DFT results

1. Cu2GaS3 [Cm]: r2SCAN volume 18.2 Å³ per atom
2. InP(110) [F-43m]/CuGaS2(110) [I-42d] stack: r2SCAN+rVV10 with HSE06 band edges valence offset (film less substrate) 0.14 eV, conduction offset (film less substrate) -0.66 eV
3. Cu2InAlS4 [I-4], Cu-on-In antisite (CuIn): HSE06 transition level above valence band (0/-1) 0.43 eV, transition level below conduction band (0/-1) 1.64 eV, transition level above valence band (-1/-2) 1.23 eV, transition level below conduction band (-1/-2) 0.84 eV
4. pseudobrookite Ga2TiO5: LDA (remark: doubtful: it includes the strain energy of another functional's geometry) formation energy -2.58 eV per atom
5. RbHgRhF6 [P312]: r2SCAN shifted to the HSE06 gap refractive index at long wavelengths 1.58, electronic permittivity 2.50, refractive index at 589 nm 1.61, birefringence at long wavelengths 0.102, birefringence at 589 nm 0.128, Abbe number 22
6. Sr4LaFe4CrO15 [Cm]: r2SCAN+U theoretical band gap 0.64 eV
7. Zr2RuIn [P4/mmm], external pressure of 8 GPa: HSE06 lowest optical phonon at the zone centre (negative if imaginary) 79.02 cm⁻¹
8. Sr6N2Te3 [R-3c]: r2SCAN+rVV10 elastic constant (C11) 84.5 GPa, elastic constant (C12) 25.7 GPa, elastic constant (C13) 17.0 GPa, elastic constant (C33) 102 GPa, elastic constant (C44) 23.8 GPa, elastic constant (C14) 1.5 GPa
9. PbBiSbO6 [P-31c]: r2SCAN electrons per atom (filled shells, Pb 6s) 0.9, band centre from the valence band top (filled shells, Pb 6s) -7.64 eV, electrons per atom (filled shells, Pb 6p) 0.9, band centre from the valence band top (filled shells, Pb 6p) -4.04 eV, electrons per atom (filled shells, Bi 6s) 1.9, band centre from the valence band top (filled shells, Bi 6s) -8.41 eV
10. Sc8PdZn2 [C2/m]: r2SCAN mean field temperature 81 K, Curie Weiss temperature 81 K, magnon bandwidth 119 meV
11. CaCoZnGa2 [P4/mmm]: r2SCAN states at the Fermi level 0.26 per eV per atom
12. RbCr2Cl6 [P-31m]: r2SCAN+U+rVV10 volume 27.7 Å³ per atom
13. Sr2InTaO6 [C2/m]: r2SCAN volume 13.4 Å³ per atom; vs lab value: volume = 13.61 Å³/atom (diffraction)
14. Y3PtSe2 [Fddd]: r2SCAN mean Bader basin volume (Y) 15.7 Å³, mean Bader basin volume (Pt) 35.5 Å³, mean Bader basin volume (Se) 32.6 Å³
15. Ni3(BO3)2 [Pnnm]: PBEsol (remark: in its own antiferromagnetic order) magnetic moment 0.00 μB per atom
16. Y2NiAl3 [P63/mmc]: r2SCAN colour CIELAB (L*) 78, colour CIELAB (a*) 1, colour CIELAB (b*) 0.00, colour CIELAB (C*) 1